At the r2SCAN level, Al7C3N3 in P63mc shows a volume at 300 K of 11.20 Å³/atom, a density at 300 K of 3.04 g/cm³, a static bulk modulus of 181 GPa and a bulk modulus at 0 K of 176 GPa. In the lab, Al7C3N3 (P63mc) shows a volume of 10.99 Å³/atom (diffraction) and a density of 3.046 g/cm³.